Experimental results

H5C2N2O (P-1, 40 atoms per cell, 295 K, diffraction) by measurement -> cell volume V 350.8 Å³
MgCl2 (R-3m, hexagonal axes, Z = 3) by measurement -> cell volume V 203.3 Å³
CdI2 (R3m, hexagonal axes, Z = 18, diffraction) by measurement -> cell volume V 1915 Å³
Sr2Cu2O5 (Pbam, 18 atoms per cell, powder X-ray diffraction) by measurement -> cell volume V 219.3 Å³
Na4SnS4 (tetragonal, P-421c, 18 atoms per cell, X-ray diffraction) by measurement -> cell volume V 426.9 Å³
CaSiH2O4 (Fdd2, Z = 16, diffraction) by measurement -> cell volume V 1317 Å³
Yb4As3 (I-43d, Z = 4) by measurement -> cell volume V 678.9 Å³
FeNi3 (Pm-3m, 4 atoms per cell, diffraction) by measurement -> cell volume V 44.55 Å³
C20H14CuO10 (P-1, Z = 1, 293 K, diffraction) by measurement -> cell volume V 426.6 Å³
LiCdCrF6 (LiCaAlF6 type, P-31c, 18 atoms per cell) by measurement -> cell volume V 212.7 Å³
LaCo2As2 (I4/mmm, Z = 2, 298 K, diffraction) by measurement -> cell volume V 172.1 Å³
SrH2 (Pnma, Z = 4, 293 K, diffraction) by measurement -> cell volume V 179.2 Å³
NbAs (I41md, Z = 4) by measurement -> cell volume V 138.8 Å³
SiO2 (P3221, Z = 3, diffraction) by measurement -> cell volume V 112.9 Å³
LiF (Fm-3m, Z = 4) by measurement -> cell volume V 64.96 Å³
FeCl3 (hexagonal, R-3, hexagonal axes, 24 atoms per cell, 548 K) by measurement -> cell volume V 567.9 Å³
Ca (α, cF4, Fm-3m, 4 atoms per cell, 298 K) by measurement -> cell volume V 174.5 Å³
Tl2Hg3Te4 (C2/c, Z = 4, 293 K, diffraction) by measurement -> cell volume V 1131 Å³
TiS2 (CdI2 type, P-3m1, 3 atoms per cell) by measurement -> cell volume V 57.1 Å³
SiC (R3m, hexagonal axes, Z = 51, diffraction) by measurement -> cell volume V 1054 Å³
NaTlO2 (α-NaFeO2 type, R-3m, hexagonal axes, 12 atoms per cell) by measurement -> cell volume V 160.6 Å³
Hf3Rh5 (Pbam, 16 atoms per cell, diffraction) by measurement -> cell volume V 254.5 Å³
UO3 (γ, I41/amd, Z = 16) by measurement -> cell volume V 951.3 Å³
SrMnO3 (6H hexagonal perovskite, P63/mmc, 30 atoms per cell, powder, diffraction) by measurement -> cell volume V 342.1 Å³